Computed values

[r²SCAN] Ca2AuGa (Amm2): mean Bader basin volume (Ca) = 15.7 Å³, mean Bader basin volume (Au) = 38.5 Å³, mean Bader basin volume (Ga) = 33.1 Å³
[HSE06 with spin–orbit coupling] Lu₃BC₃ (Cmcm), free carriers (electrons): Seebeck coefficient at 600 K (doping 1e+18 per cm³) = 7 μV/K, Seebeck coefficient at 600 K (doping 1e+19 per cm³) = 6 μV/K, Seebeck coefficient at 600 K (doping 1e+20 per cm³) = 4 μV/K, Seebeck coefficient at 600 K (doping 1e+21 per cm³) = -23 μV/K
[r2SCAN+rVV10 shifted to the HSE06 gap] C₂₀H₁₄F₄O₄ (P1̄): onset of direct absorption at 1 per μm = 3.54 eV, calculated onset above band gap = 0.12 eV, onset of direct absorption at 10 per μm = 3.62 eV, direct absorption at 589 nm = 0.00 per μm, efficiency of an ideal solar cell 0.5 μm thick by direct absorption = 1.2 %
[r²SCAN] Sc₃Mg₃In₂ (Pm): states at the Fermi level = 0.61 per eV per atom
[r²SCAN] Ca₂Ga₀.₂₁₄Al₁.₇₈₆O₅ (Ima2), random solid solution: formation energy = -3.2 eV/atom
[r²SCAN] HfZrO4 (Pc), Al on Zr's site next to Sr on Hf's site, an ordered alloy (remark: the host may rearrange around Al_Zr–Sr_Hf(0)): binding energy (positive if they attract) (Al_Zr(0) + Sr_Hf(0) → Al_Zr–Sr_Hf(0)) = 1.45 eV
[PBEsol] Hg₄CdS₅ (I4̄m2): shear modulus (Hill average) = 15.96 GPa, Young's modulus (Hill average) = 44.00 GPa, elastic constant C11 = 88.42 GPa, elastic constant C12 = 39.00 GPa, elastic constant C13 = 54.50 GPa, elastic constant C33 = 70.39 GPa
[r²SCAN] HoCr₂Al₂₀ (Fd3̄m): mean Bader basin volume (Ho) = 16.7 Å³, mean Bader basin volume (Cr) = 19.1 Å³, mean Bader basin volume (Al) = 15.7 Å³
[SevenNet-0 (machine-learned potential)] WVSi₄C₆ (P3m1): bulk modulus = 210 GPa
[r2SCAN+U] LiMo₃O(PO₄)₃ (P2₁/m): volume = 13 Å³/atom
[HISS+SOC] MgPb₂Se₃ (P3̄m1): calculated smallest direct gap = 0.713 eV
[r2SCAN+U+rVV10] Cs₂AgCrI₆ (Fm3̄m): mean Bader charge (Cs) = 0.83 e, mean Bader charge (Ag) = 0.45 e, mean Bader charge (Cr) = 1.24 e, mean Bader charge (I) = -0.56 e
[r²SCAN] YScIr₄ (F4̄3m): states at the Fermi level = 0.59 per eV per atom
[r²SCAN] LaPt₂Al₂ (P4/nmm): mean Bader charge (La) = 1.63 e, mean Bader charge (Pt) = -2.61 e, mean Bader charge (Al) = 1.80 e
[r2SCAN+U] Ba₂FeO₃F (P4/nmm), at T = 300 K: frequency below which heat is carried (50%) = 56 cm-1, frequency below which heat is carried (90%) = 271 cm-1
[HSE06] MnBPO (Pmc2₁): calculated band gap = 0.5 eV
[LDA] ZrPtS₃Te (P3m1), (0001) in-plane biaxial strain of -0.5%: volume = 21 Å³/atom
[HSE06] Ag₃O (P3̄1m): volume = 16 Å³/atom [measured: volume = 15.16 Å³/atom (diffraction)]
[vdW-DF-cx] rock-salt lithium bromide (Fm3̄m): bulk modulus = 28 GPa [measured: bulk modulus = 23.8 GPa]
[r2SCAN+rVV10] Se (C2/m): shear modulus = 15.0 GPa, Young's modulus = 38.1 GPa, Poisson ratio = 0.27, density = 5.15 g/cm³, hydrostatic bulk modulus = 16.1 GPa, universal anisotropy index = 13 [measured: Se (P3121): shear modulus = 9 GPa; Se (amorphous): Young's modulus = 10 GPa, Poisson's ratio = 0.322 (293 K); Se (hexagonal chains, P3121): density = 4.81 g/cm³ (298 K); Se (hexagonal, P3121): bulk modulus = 7.9 GPa (piston displacement)]
[r2SCANh] Lu2W3O12 (Ia-3d): volume = 18 Å³/atom
[r²SCAN] Ca2Cu7Al12 (P-3): mean Bader charge (Ca) = 1.37 e, mean Bader charge (Cu) = -2.50 e, mean Bader charge (Al) = 1.23 e
[r²SCAN] RuIr6Cu (P4/mmm): field gradient Vzz (Ru) = -0.68 ×10²¹ V/m², field gradient's asymmetry (Ru) = 0.00, quadrupole coupling size (Ru) = 7.62 MHz, highest NQR line (Ru) = 2.28 MHz, field gradient Vzz (Cu) = 1.75 ×10²¹ V/m², field gradient's asymmetry (Cu) = 0.00
[r2SCAN+rVV10] ZnGa₂Te₂Se₂ (P1): formation energy = -0.6 eV/atom
[HSEsol] Ru₃Pt (Pm3̄m): calculated band gap = 0.0 eV
[r2SCAN+rVV10 with HSE06 band edges] RuAl(110) on MoO3(100) (molybdite structure): electron barrier = 0.37 eV
[r2SCAN with spin–orbit coupling] Ag2CdSnSeS3 (Cm), electrons (remark: The undoped crystal's own electrons and holes change the coefficient by 10 μV/K or more up to 10¹⁸ per cm³ at 900 K, and the second set's often at heavier doping and lower temperature too. Those values hang on the gap, and on giving electrons and holes the same relaxation time. r2SCAN usually makes a gap too narrow. HSE06 gives these bands a gap of 1.14 eV): highest power factor over relaxation time (300 K) = 1.3 ×10¹⁰ W/(m K² s), highest power factor over relaxation time (600 K) = 3.5 ×10¹⁰ W/(m K² s), highest power factor over relaxation time (900 K) = 6.5 ×10¹⁰ W/(m K² s)
[r²SCAN] Zn2GeSiAs4 (I-4): bulk modulus = 73 GPa
[r²SCAN] Ca₂Ag₂Au₁₅ (R3̄m): absorption of a small sphere in water (400 to 700 nm) = 30 μm²/μm³, absorption of a small sphere in water (700 to 1350 nm) = 3.6 μm²/μm³
[r2SCAN+rVV10] GaAlSeS (P3m1): distance to the next valence band = 0.53 eV
[EAM (force field)] CoNi₃Pd₂ (P2/m): lowest optical phonon at the zone centre (negative if imaginary) = 60.34 cm⁻¹
[r2SCAN+rVV10] AlB₂(101̄2) (P6/mmm) on an AgGaTe₂(110) (I4̄2d) substrate: shortest distance across = 2.11 Å, interface dipole = 0.355 eV